Calculated properties

With DFT-r2SCAN, we obtain for triclinic AgTiO₃ (silver titanium oxide) (space group P1̄, no. 2) a shear modulus of 44.3 GPa, a Young's modulus of 117 GPa, a Poisson ratio of 0.33, a density of 5.47 g/cm³, a hydrostatic bulk modulus of 96.7 GPa and a universal anisotropy index of 1.9.
With r2SCAN+rVV10 shifted to the HSE06 gap, we obtain for AgCdCl4 (space group P21/c) a refractive index at long wavelengths of 2.18, an electronic permittivity of 4.77, a refractive index at 589 nm of 1.88, a birefringence at long wavelengths of 0.177, a birefringence at 589 nm of 1.075 and an onset of direct absorption at 1 per μm of 1.56 eV.
Experimentally, NaGaO2 (Pna21) has a volume of 13.12 Å³/atom (diffraction). With DFT-r2SCAN, we obtain for tetragonal sodium gallate (space group I4̄2d, no. 122) a volume of 12.8 Å³ per atom.
With DFT-r2SCAN, we obtain for the (101̄2) surface of hexagonal TiMoN₂ (titanium molybdenum nitride) (space group P6₃/mmc, no. 194) a surface energy of 1.15 J/m².
With DFT-PBEsol, we obtain for orthorhombic Sr₂CdSb₂ (strontium cadmium antimonide) (space group Cmc2₁, no. 36) (-1% [001] uniaxial strain) a lowest optical phonon at the zone centre (negative if imaginary) of 51.00 cm⁻¹.
With DFT-HSE06, we obtain for orthorhombic vanadium(III) oxyfluoride (space group Pnma, no. 62) a largest spin moment on one atom of 1.701 μB.
With r2SCAN+rVV10, we obtain for triclinic C₁₂H₉Cl₄NO (space group P1̄, no. 2) a distance to the next valence band of 0.06 eV.
With r2SCAN+rVV10, we obtain for GaSi2HS (space group R3m) an energy above hull of 49 meV/atom, a cohesive energy of 3.88 eV/atom and a density of 2.73 g/cm³.